{"formula": "C34H30N4O12", "sg": "P-1", "xc": "r²SCAN+rVV10 shifted to the HSE06 gap", "long-wavelength refractive index": 1.88, "high-frequency dielectric constant": 3.55, "n(589 nm)": 2.02, "long-wavelength birefringence": 0.594, "birefringence Δn at 589 nm": 0.778, "threshold energy for direct absorption of 1 per micrometer [eV]": 2.53}
{"formula": "monoclinic Ca2Co2Si2C", "sg": "C2/m", "xc": "r²SCAN", "plasma frequency [eV]": 2.56, "square root of the mean-square Fermi velocity [×10⁵ m/s]": 3.33, "ρλ [×10⁻¹⁶ Ω m²]": 26.9, "plasma frequency along the direction where it is lowest [eV]": 1.65, "max. plasma freq. [eV]": 2.97, "resistivity–mean free path product along the best axis [×10⁻¹⁶ Ω m²]": 19.5}
{"formula": "monoclinic Gd5Ir2", "sg": "C2/c", "xc": "r²SCAN", "second-order elastic constant C11 [GPa]": 83.5, "second-order elastic constant C12 [GPa]": 47.4, "second-order elastic constant C13 [GPa]": 47.9, "second-order elastic constant C22 [GPa]": 95.8, "second-order elastic constant C23 [GPa]": 55.0, "second-order elastic constant C33 [GPa]": 103}
{"formula": "rhombohedral Ba2NF", "sg": "R-3m", "case": "at a pressure of 6 GPa", "xc": "rev-vdW-DF2", "atomic volume [A^3/atom]": 21}
{"formula": "orthorhombic SrPbZnSb2", "sg": "Cmc2_1", "case": "in the unit cell of SrSnZnSb2", "xc": "r²SCAN", "density of electronic states g(E) within roughly 0.2 eV on either side of the Fermi level [states/eV per atom]": 0.057}
{"formula": "tetragonal Ba3In2O5Se", "sg": "P4/mmm", "xc": "SevenNet-0 (machine-learned potential)", "lowest Γ-point phonon frequency excluding acoustic modes (imaginary reported as negative) [cm^-1]": 38.94}
{"formula": "orthorhombic SrAu2SnSe4", "sg": "I222", "case": "p-type conduction", "xc": "r²SCAN+SOC", "remark": "The undoped crystal's own electrons and holes change the coefficient by 10 μV/K or more up to 10¹⁸ per cm³ at 900 K, and the second set's often at heavier doping and lower temperature too. Those values hang on the gap, and on giving electrons and holes the same relaxation time. r2SCAN usually makes a gap too narrow. HSE06 gives these bands a gap of 1.28 eV", "peak thermoelectric power factor per relaxation time at 300 K [×10¹⁰ W/(m K² s)]": 4.2, "peak thermoelectric power factor per relaxation time at 600 K [×10¹⁰ W/(m K² s)]": 11, "peak thermoelectric power factor per relaxation time at 900 K [×10¹⁰ W/(m K² s)]": 17}
{"formula": "monoclinic LiPr2(CN2)2F3", "sg": "C2/c", "xc": "r²SCAN", "percentage change in lattice constant a for a volume change of 1%": 0.27, "relative change in lattice constant b (%) for a volume expansion of 1%": 0.45, "axial strain εc (%) at a volume strain of 1%": 0.43}
{"formula": "A15 Nb3In", "case": "Fe_Nb, substitution level 1/24", "xc": "PBEsol", "remark": "doubtful", "net spin magnetization integrated over the cell [μ_B]": 1.746}
{"formula": "cubic ordered In0.125Ga0.875As", "sg": "F-43m", "case": "Fe_Ga, 24g (0.0, 0.25, 0.25)", "xc": "r²SCAN with HSE06 band edges", "ZPL position for hole capture by a center of charge -1 [eV]": 0.61, "dFC (hole capture, initial charge state -1) [eV]": 0.05, "Eem (radiative h⁺ capture, initial charge -1) [eV]": 0.56, "FWHM at 300 K of the luminescence from hole capture by a centre of charge -1 [eV]": 0.12}
{"formula": "trigonal MgScTi", "sg": "P3m1", "xc": "HSE06", "lowest Γ-point phonon frequency excluding acoustic modes (imaginary reported as negative) [cm^-1]": 101.0}
{"formula": "hexagonal TlYSe2", "sg": "P6_3/mmc", "xc": "r²SCAN+SOC", "spin splitting ΔEVB [meV]": 0.00, "VB spin-splitting coefficient α [eV Å]": 0.00, "spin-splitting energy ΔE (CB) [meV]": 0.00, "linear spin-splitting coefficient of the conduction band [eV Å]": 0.00}
{"formula": "monoclinic Sr2Pd2Si", "sg": "C2/c", "xc": "r²SCAN", "heat of formation [eV atom⁻¹]": -0.7}
{"formula": "CuCoCrF6", "sg": "P-31c", "xc": "r²SCAN+U", "me* [mₑ]": 6.70}
{"formula": "tetragonal La2Au3Ga4Al", "sg": "P-4m2", "xc": "r²SCAN", "resistivity–mean free path product along the worst axis [×10⁻¹⁶ Ω m²]": 30.3}
{"formula": "tetragonal InBAsSb", "sg": "P4/mmm", "xc": "r²SCAN", "elastic stiffness c13 [GPa]": 28.56, "elastic stiffness c33 [GPa]": 124.1, "elastic stiffness c44 [GPa]": 14.69, "isotropic Poisson ratio (VRH)": 0.302, "longitudinal sound velocity vl (polycrystalline) [km/s]": 4.332, "transverse sound velocity vt of the polycrystalline aggregate [km/s]": 2.306}
{"formula": "orthorhombic TaWNi6", "sg": "Pmm2", "xc": "r²SCAN", "lightness (L*)": 81, "CIELAB red-green coordinate a*": 0.00, "yellowness (b*)": 0.00, "chroma C*": 0.00}
{"formula": "orthorhombic FeNi3", "sg": "Cmmm", "xc": "r²SCAN", "second-order elastic constant C44 [GPa]": 134, "second-order elastic constant C55 [GPa]": 51.4, "second-order elastic constant C66 [GPa]": 139}
{"formula": "tetragonal ZrRh2Ag", "sg": "P4/mmm", "xc": "PET-OMat-S (machine-learned potential)", "atomic volume [A^3/atom]": 16}
{"formula": "Cu3Co3Se8", "sg": "R-3m", "xc": "r²SCAN", "interband contribution to ε2 at 3 eV": 9.6, "interband contribution to ε2 at 5 eV": 4.3}
{"formula": "tetragonal RbAgCdTe2", "sg": "I-4m2", "xc": "HSE06", "computed minimum direct band gap [eV]": 1.80, "computed Eg (with SOC) [eV]": 1.49, "computed minimum vertical band gap in the presence of SOC [eV]": 1.55}
{"formula": "Pt4Se7S", "sg": "P3m1", "xc": "optB88-vdW", "remark": "doubtful: it includes the strain energy of another functional's geometry", "formation energy referenced to the P-3m1 phases of PtS2 and PtSe2 [meV/atom]": 3.900}
{"formula": "Sb8Se3S9", "sg": "P-1", "case": "S 2p core level, reference: 2H-TaS2, in space group 194", "xc": "r²SCAN", "core-level binding energy referenced to the VBM [eV]": 160.75, "BE shift [eV]": -0.06, "initial-state core-level shift [eV]": -0.04, "screening contribution to the core-level shift [eV]": -0.01}
{"formula": "BaCaAg2P2", "sg": "P-3m1", "xc": "r²SCAN", "Pugh ratio (K/G)": 1.65, "longitudinal speed of sound [km/s]": 4.54, "transverse acoustic velocity [km/s]": 2.63, "mean acoustic wave velocity [km/s]": 2.92, "θD [K]": 304, "minimal lattice thermal conductivity (k_min) [W m⁻¹ K⁻¹]": 0.67}
{"formula": "rhombohedral V3Mo2", "sg": "R-3m", "case": "(11-20) surface, film thickness 6.3 Å", "xc": "r²SCAN+SOC", "computed band gap [eV]": 0.0}
{"formula": "tetragonal AgMn2GaSe4", "sg": "I-42m", "case": "in the unit cell of AgCd2GaSe4", "xc": "PBEsol", "lowest Γ-point phonon frequency excluding acoustic modes (imaginary reported as negative) [cm^-1]": 47.29}
{"formula": "tetragonal Rb2NpI5Cl", "sg": "I4mm", "xc": "r²SCAN+U", "Np-projected spin moment magnitude from a calculation with spin-orbit coupling [μ_B]": 2.82}
{"formula": "LiLa4CuO8", "sg": "Cmmm", "xc": "r²SCAN", "Fröhlich coupling constant α for holes": 4.47, "stabilisation energy of the hole polaron [meV]": 252, "average LO phonon energy [meV]": 54}
{"formula": "hexagonal close-packed Ti", "experimental value": "C33 180.7 GPa (hcp, single crystal, 298 K), C44 46.7 GPa (single crystal, 300 K), C66 35 GPa (hcp)", "xc": "HSE06+D3", "elastic stiffness c33 [GPa]": 247, "elastic stiffness c44 [GPa]": 78.0, "elastic stiffness c66 [GPa]": 76.5}
{"formula": "Tl3VS4", "sg": "I-43m", "experimental value": "band gap 1.76 eV (cubic, photoconductivity)", "xc": "HSE06", "computed band gap [eV]": 2.7}
{"formula": "Y6N3SeS2", "sg": "C2/m", "xc": "r²SCAN", "second-order elastic constant C11 [GPa]": 254, "second-order elastic constant C12 [GPa]": 53.9, "second-order elastic constant C13 [GPa]": 56.6, "second-order elastic constant C22 [GPa]": 225, "second-order elastic constant C23 [GPa]": 87.8, "second-order elastic constant C33 [GPa]": 221}
{"formula": "triclinic C17H10BrNO3", "sg": "P-1", "xc": "HSE06", "computed minimum direct band gap [eV]": 3.15, "computed Eg (with SOC) [eV]": 3.09}